Simulation summary

| Formula | Space group | System | Theory | Remark | Result | measured |
|---|---|---|---|---|---|---|
| cubic NiMo | Pm-3m, No. 221 | - | SevenNet-l3i5 (machine-learned potential) | doubtful: the cell is unstable against strain in DFT | c11 124.0 GPa; c12 225.3 GPa; c44 75.09 GPa | - |
| orthorhombic KBeF3 | Pnma, No. 62 | - | r²SCAN, of the electrons alone, at long wavelengths | - | linear birefringence 0.006; refraction index 1.356 | - |
| tetragonal GaAl3N4 | P-4m2, No. 115 | [001] axis strained uniaxially by +1% | HSE06@PBE | - | computed minimum direct energy gap 4.644 eV | Al0.75Ga0.25N (alloy, wurtzite, P63mc): band gap = 5.25 eV (film, 300 K, deep-UV photoluminescence) |
| tetragonal SnO2 | P42/nmc, No. 137 | under 2 GPa | DFT (PBE) | doubtful | computed minimum direct energy gap 1.001 eV | SnO2 (P42/mnm) at ambient pressure: band gap = 3.6 eV (300 K, optical) |
| rhombohedral CsBiS2 | R-3m, No. 166 | - | a fit to the RPA's screening (on r²SCAN's bands) | - | screening wavenumber 1.19 Å⁻¹ | - |
| tetragonal CuAl3 | I4/mmm, No. 139 | - | DFT (PBEsol) | - | Debye temperature from elastic wave velocities 406.1 K | - |
| Li5(HF2)F4 | C2 | - | HSE06 hybrid DFT | - | computed band gap 10.2 eV | - |
| hexagonal InS | P63/mmc, No. 194 | two-dimensional crystal, layer count 2 | PET-MAD-S 1.6+D3(BJ) (machine-learned potential) | - | cleavage energy Ecl 0.3 J m-2 | - |